DFT results

formula  space group  system  method  remark  result  expt.
Cs2PdBr3Cl  Amm2  compare: mixture  LDA against the same mixture  -  LDA decomposition energy (compound minus competing-phase mixture) 27 meV per atom  -
KIr(PO4)2  C2/m  -  r2SCAN linear response, mean field  -  mean-field Néel temperature T_N from linear-response theory 164 K  -
HI3Na4  Pm-3m  -  PBEsol  doubtful: the cell and its end members may not have kept one structure  E_mix (ref. NaI and NaH, both Fm-3m) 111.8 meV per atom  -
K4MoO8S  F222  -  r2SCAN  -  E_f -2.13 eV/atom  -
AuLi3S2  R-3c  -  r2SCAN+rVV10  -  theoretical density 4.58 g/cm³; atomisation energy per atom 3.57 eV/atom  -
Cl2O2Sr2Zn  I4/mmm  -  DD-r2SCANH with spin-orbit coupling  -  DD-r2SCANH minimum direct gap minus fundamental gap 1.64 eV  -
CaCuSb  P6_3/mmc  -  r2SCAN  -  E_f -0.79 eV/atom  -
F3Pb  R-3  -  PBE  -  average volume per atom 15.0 Å3/atom  -
CsCl-type caesium bromide  -  -  PBE0  -  computed energy gap 6.42 eV  band gap = 7.3 eV
γ-TiAl  P4/mmm  at 5 GPa  EAM (force field)  -  lowest Γ-point phonon frequency excluding acoustic modes (imaginary reported as negative) 194.4 cm⁻¹  -
MnTe2Zn  R3m  -  PBEsol  not the ground state; doubtful: it includes the strain energy of another functional's geometry  E_f -0.12 eV/atom  -
BaCo2LaO5  Pmma  -  r2SCAN+U  -  theoretical density 6.44 g/cm³; decomposition energy ΔEd (compound minus competing phases) 2 meV per atom  -